formula  space group  system  measured  theory  remark  result
mackinawite (iron(II) sulfide)  #129  -  FeS (P-62c): band gap 0.1 eV (p-type)  r2SCAN+rVV10  -  calculated direct band gap 0.69 eV
1T-calcium iodide  -  free-standing 2D crystal, N = 2 layers  -  HSE06+D3  -  cleaving energy 0.12 J m⁻²
La2MgAg  #123  -  -  r2SCAN meta-GGA  -  CIE 1976 lightness 79; CIE 1976 a* coordinate 0.00; b* 4; chroma C* 4
Cs3Nb2AsSe11  Cc  -  -  r2SCAN+rVV10  -  effective mass of holes in the [10−1] direction 1.4 m₀; m_h* (∥ b) 11 m₀; effective mass of holes at an angle of 23° to [101] 13 m₀
V2OF5  #1  -  -  r2SCAN+U  -  m_h* (15° from b) 7.0 m₀; hole eff. mass (15° from bc-plane normal) 15 m₀
PtCuZnAl  F-43m  -  -  r2SCAN meta-GGA  -  bandgap calculated with spin–orbit coupling (SOC) 0.00 eV
CsNbB2O6  #31  Ti-on-Nb substitution  -  r2SCAN with HSE06 band edges  -  unpaired electron number in the q = +2 state 1; unpaired electron number in the q = +1 state 0.00; unpaired electron number in the q = 0 state 1; unpaired electron number in the q = -1 state 0.00
Cu2CdB2O6  #14  -  -  r2SCAN meta-GGA  -  m_h* (∥ b) 2.7 m₀
La3P2  #166  -  -  r2SCAN+rVV10  -  mean Bader atomic volume of lanthanum 30.9 Å^3; mean Bader atomic volume of phosphorus 32.3 Å^3
ordered BeI1.5Cl0.5  #8  -  -  r2SCAN+rVV10  -  average electron effective mass 0.90 m₀
MgGa2Se2S2  #166  -  -  HSE06+D3  -  formation energy from the elements -1.04 eV/atom
GeO2(100) [P42/mnm]/LaOF(001) [P4/nmm] stack  -  -  -  r2SCAN+rVV10 with HSE06 band edges  -  valence band discontinuity ΔE_v (positive if higher in GeO2) -0.01 eV; conduction band discontinuity ΔE_c (positive if higher in GeO2) -2.66 eV
ZrTiMo2Mg2C2  #156  1/1 superlattice  -  PET-OMat-S (machine-learned potential)  -  average volume per atom 15.6 Å³ per atom
La2Rh3Ge  #166  (0001)-plane biaxial strain: -1.5%  -  HSE06 hybrid DFT  -  lowest optical-branch frequency at the BZ center (negative for an imaginary mode) 76.44 cm-1
AuSb2As2  C2/m  -  -  r2SCAN+rVV10  -  plasma frequency 6.47 eV; √⟨v_F²⟩ 11.3 ×10⁵ m/s; ρλ 13.9 ×10⁻¹⁶ Ω m²; minimum unscreened plasma frequency 3.22 eV; maximum Drude plasma frequency 7.64 eV; resistivity–mean free path product along the best axis 10.2 ×10⁻¹⁶ Ω m²
TiNbPt2  P4/mmm  -  -  r2SCAN meta-GGA  -  plasma frequency 5.94 eV; √⟨v_F²⟩ 5.85 ×10⁵ m/s; ρλ 8.67 ×10⁻¹⁶ Ω m²; minimum unscreened plasma frequency 5.93 eV; maximum Drude plasma frequency 5.97 eV; resistivity–mean free path product along the best axis 8.64 ×10⁻¹⁶ Ω m²
sodium hexachlorozirconate  #87  -  -  r2SCAN meta-GGA  -  calculated band gap E_g 3.96 eV
antiperovskite Sr3NBi  -  -  a = 5.207 Å (cubic antiperovskite)  r2SCAN meta-GGA  -  unit-cell parameter a 5.230 Å; crystallographic density D_x 5.640 g/cm3; average nearest-neighbor distance 2.832 Å; average distance between Bi and its 12 nearest neighbours 3.698 Å
Sr2W2O7  #15  -  -  r2SCAN+U  -  average volume per atom 13.5 Å³ per atom
VW3Cr4  P4/mmm  -  -  r2SCAN meta-GGA  -  density of states at the Fermi level 0.33 per eV per atom
trivanadium heptoxide  #1  -  -  r2SCAN+U+rVV10  -  calculated direct band gap 0.68 eV
chrysoberyl (beryllium aluminate)  -  -  band gap 9.0 eV (single crystal, 300 K, estimate from VUV reflection and luminescence excitation spectra)  MS2  -  calculated direct band gap 6.97 eV
wurtzite gallium antimonide  #186  -  -  r2SCAN + spin-orbit coupling  The undoped crystal's own electrons and holes change the coefficient by 10 μV/K or more up to 10¹⁹ per cm³ at 600 K and up to 10¹⁹ at 900 K, and the second set's often at heavier doping and lower temperature too. Those values, of which some even have their sign reversed, hang on the gap, and on giving electrons and holes the same relaxation time. r2SCAN usually makes a gap too narrow. HSE06 gives these bands a gap of 0.50 eV  undoped thermopower S at 600 K with relaxation time inversely proportional to the DOS -165 μV K⁻¹; undoped thermopower S at 900 K with relaxation time inversely proportional to the DOS -140 μV K⁻¹
Fe4Pt6CoNi  #123  2/2 superlattice  -  HSE06 hybrid DFT  doubtful: it includes the strain energy of another functional's geometry  formation energy from the elements -0.48 eV/atom